DFT results

rutile (TiO2), Ti-site Mg paired with Ti-site Mg / r2SCAN (remark: sensitive to the host's soft mode; Mg_Ti–Mg_Ti(-4) may not be converged) / binding energy Eb (positive = bound) for Mg_{Ti} (q = -2) + Mg_{Ti} (q = -2) ⇌ (Mg_{Ti}–Mg_{Ti}) (q = -4): -0.11 eV
Ag6MnBr12 (No. 148) / r2SCAN+U+rVV10 / magnetic moment at the Ag site: -0.05 μ_B / magnetic moment at the Mn site: 4.39 μ_B
Ba2Mg2As2O (No. 194), lattice parameters set to Ba2Mg2Sb2O values / HSE06 / calculated bandgap energy: 1.54 eV
amorphous Fe66Co24B10 alloy / r2SCAN (remark: a learned potential made the glass) / density: 7.75 g/cm3
ordered AgAlTe0.5Se1.5 (No. 5) / r2SCAN+rVV10 and r2SCAN / largest thickness-shear coupling k²: 4.5 % / largest effective e31 of a substrate-clamped film: 0.31 C/m² / maximum piezoelectric energy-harvesting figure of merit (FOM): 1.2 GPa
norbergite-type Fe3BO6 / r2SCAN+U / energy above the ground-state hull: 3 meV/atom / density: 4.74 g/cm3
SrEu2I6 (P-31m) / r2SCAN+rVV10 / ΔEf: -1.85 eV per atom
K2Mn2US6 (C2/m) / r2SCAN / DOS at EF with SOC: 0.16 per eV per atom
Al5As3Se3 (Pmm2), at 300 K / r2SCAN / median phonon group velocity (heat-carrying modes, minimum-κ direction): 1.6 km s⁻¹ / κ-weighted median phonon lifetime for transport along the least conductive direction: 60 ps
a-In0.57Zn0.43O1.285 / r2SCAN+rVV10 (remark: a learned potential made the glass) / electronic contribution to the dielectric constant: 4.52 / static dielectric constant κ: 14.5
YCo2SiAs (No. 107) / r2SCAN+rVV10 / total magnetic moment per atom: 0.28 Bohr magnetons per atom
LaBiOSe2 (No. 166) / r2SCAN+rVV10 / ΔEf: -1.92 eV per atom
MnNb4S8 (P63/mmc) / r2SCAN / mean atomic volume: 18.8 A^3/atom; vs observed: volume = 18.39 Å³/atom (diffraction)
Cs2CdGeS4 (No. 70) / r2SCAN+rVV10 / nearest-neighbour Ge–S distance: 2.23 angstrom / nearest-neighbour Cd–S distance: 2.53 angstrom / nearest-neighbour Cs–S distance: 3.59 angstrom
InNbO4 (No. 12), interstitial H / r2SCAN with HSE06 band edges (remark: further charges may be stable) / FWHM at room temperature of the luminescence from hole capture by a centre of charge 0: 0.62 eV
P2Te2O9 (Cc) / r2SCAN / elastic stiffness constant C46: 6.5 GPa
RhIr2Cu (No. 99) / r2SCAN / imaginary dielectric function ε2 (interband only) at 3 eV: 15 / imaginary dielectric function ε2 (interband only) at 5 eV: 5.6
Bi2O3 (No. 164) / r2SCAN / electron DOS mass mde: 0.73 m_0 / effective conduction band density of states (300 K): 1.6e+19 cm^-3 / energy separation to the next conduction band: 3.03 eV / effective mass (holes): 1.0 m_0 / effective hole mass for density of states calculations: 2.7 m_0 / effective density of states in the valence band at room temperature: 1.1e+20 cm^-3
tetragonal Sn(110) deposited on rock-salt NaI(100) / r2SCAN+rVV10 with HSE06 band edges (remark: this method failed a lab check: a barrier's change between two metals on one substrate) / Schottky barrier Φn: 2.65 eV / Schottky barrier Φp: 1.82 eV
ZrPt2SSe5 (No. 156), uniaxially strained by +1.5% along [0001] / r2SCAN+D3(BJ) / calculated bandgap energy: 0.00 eV
Tl2Mn3S6 (No. 12) / r2SCAN / calculated insulating-spin bandgap: 1.08 eV
YSc3O6 (No. 206) / PBEsol / shear modulus G: 77 GPa / Young's modulus of elasticity: 200 GPa
AgNiCo3O8 (No. 12) / r2SCAN+U / elastic stiffness constant C46: -2.6 GPa
SiSb2 (Pbam) / r2SCAN + SOC / spin splitting ΔEVB: 0.00 meV / valence-band linear Rashba/Dresselhaus spin-splitting coefficient: 0.00 eV Å / conduction band spin-splitting energy: 0.00 meV / coefficient α of the linear-in-k spin splitting in the conduction band: 0.00 eV Å
Mg14CdSn (P-6m2) / r2SCAN / elongation ratio of the Wulff shape: 1 / flatness of the equilibrium crystal habit: 1.16 / largest {hkl} Wulff area fraction: 43 % / mean specific surface energy of the Wulff polyhedron: 0.62 J/m2 / formation energy at a particle size of 5 nm: 0.078 eV per atom / particle sphericity from the Wulff construction: 0.92
LiSr3As2H (Pnma) / r2SCAN / mean Bader charge on lithium atoms: 0.85 e / mean Bader charge on strontium atoms: 1.41 e / mean Bader charge on arsenic atoms: -2.13 e / mean Bader charge on hydrogen atoms: -0.80 e
ZrTiPdPtSi2 (No. 24) / MS1 / mean atomic volume: 17.7 A^3/atom
BaAgSb (P-6m2) / r2SCAN+rVV10 and r2SCAN (remark: signs depend on the cell's orientation) / piezoelectric strain tensor component d22: 0.1 pC/N
LaYAl (No. 187) / r2SCAN / plasma energy ħω_p: 2.07 eV / square root of the mean-square Fermi velocity: 2.26 ×10⁵ m/s / product of resistivity and mean free path: 28.6 ×10⁻¹⁶ Ω m² / min. plasma freq.: 1.63 eV / Drude plasma energy (maximum over directions): 2.25 eV / product of bulk resistivity and mean free path (ρ0λ) along the optimal axis: 25.3 ×10⁻¹⁶ Ω m²
MgLuNO (No. 123) / r2SCAN / ΔEf: -2.42 eV per atom
Ca2Ir2Cu (Immm) / PBEsol + SOC / λep: 0.27 / percentage of the electron-phonon coupling constant λ from the three lowest branches: 37 % / critical temperature for superconductivity: 0.00 K / anisotropic superconducting transition temperature: 0.00 K / electronic specific heat coefficient γ including electron-phonon enhancement: 6.3 mJ/(K² mol of formula units) / electronic density of states N(EF) for both spin directions: 0.42 per eV per atom
Na6CoSe4 (P63mc) / r2SCAN / average on-site plus induced spin moment μs per Co: 3 μ_B